Simulation summary

Sn$_{4}$Ti$_{5}$ in P6$_{3}$/mcm, #193 was studied in r²SCAN, where its computed E$_{gap}$ with SO coupling equals 0.00 eV.

When La2O2Sb (anti-ThCr2Si2 type tetragonal, I4/mmm) is measured, the band gap is 0.17 eV (film, optical absorption). Within r²SCAN, La$_{2}$O$_{2}$Sb in I4/mmm, #139 is found to have a computed E$_{gap}$ with SO coupling of 0.00 eV.

Sr2NiPt3Si4 in P-4m2 was studied in r²SCAN, where its computed E$_{gap}$ with SO coupling equals 0.00 eV.

Ta$_{2}$TiW$_{5}$ in I4/mmm, #139 was studied in r²SCAN, where its computed E$_{gap}$ with SO coupling equals 0.00 eV.

S$_{4}$Te$_{2}$Zr$_{3}$ in P3m1, #156 was studied in HSE06, where its computed E$_{gap}$ with SO coupling equals 0.00 eV.

Within HSE06, Au$_{3}$BiSn$_{2}$ in P2$_{1}$/m, #11 is found to have a computed E$_{gap}$ with SO coupling of 0.00 eV.

A random alloy of Mg$_{0.5}$Zn$_{0.5}$TiO$_{3}$ in R$\bar{3}$, #148 was studied in HSE06, where its computed E$_{gap}$ with SO coupling equals 4.90 eV, its computed direct band gap equals 4.97 eV and its computed band gap bowing parameter equals 0.64 eV.

Hf4NiRu3 in Pmmm was studied in r²SCAN, where its computed E$_{gap}$ with SO coupling equals 0.00 eV.